ScSr2Ge (I4/mmm, #139) by PET-MAD, by thermodynamic integration → Tm (universal MLIP) 1073 K, heat of fusion by a universal potential 42.4 kJ/mol, solid-to-liquid volume change predicted by a foundation-model potential 4.7 %
Al9Pt3Sm (R32, #155) by PET-OMat, by thermodynamic integration → Tm (universal MLIP) 1342 K, heat of fusion by a universal potential 290 kJ/mol, solid-to-liquid volume change predicted by a foundation-model potential 2.2 %
MgSi (P21/m) by PET-MAD, by thermodynamic integration → Tm (universal MLIP) 958 K, heat of fusion by a universal potential 29.8 kJ/mol, solid-to-liquid volume change predicted by a foundation-model potential 4.4 %
NbPd4Pt4 (I4/mmm) by PET-MAD, by thermodynamic integration → Tm (universal MLIP) 1267 K, heat of fusion by a universal potential 184.5 kJ/mol, solid-to-liquid volume change predicted by a foundation-model potential 4.7 %
Zn2RuSc (I4/mmm, #139) by PET-MAD, by thermodynamic integration → Tm (universal MLIP) 1278 K, heat of fusion by a universal potential 83.2 kJ/mol, solid-to-liquid volume change predicted by a foundation-model potential 8.7 %
L12 HfAl3 (Pm-3m) by PET-MAD, by thermodynamic integration → Tm (universal MLIP) 1806 K, heat of fusion by a universal potential 104.8 kJ/mol, solid-to-liquid volume change predicted by a foundation-model potential 7.8 % [lab value: HfAl3 (I4/mmm): melting point 1863 K (assessed phase diagram)]
Ti5SiSb3 (P6_3/mcm, #193) by PET-MAD, by thermodynamic integration → Tm (universal MLIP) 1743 K, heat of fusion by a universal potential 198.0 kJ/mol, solid-to-liquid volume change predicted by a foundation-model potential 9.3 %
TiSb2 (I4/mcm, #140) by PET-MAD, by thermodynamic integration → Tm (universal MLIP) 1298 K, heat of fusion by a universal potential 74.1 kJ/mol, solid-to-liquid volume change predicted by a foundation-model potential 15.0 % [lab value: melting point 1010 °C (incongruent, peritectic, thermal analysis)]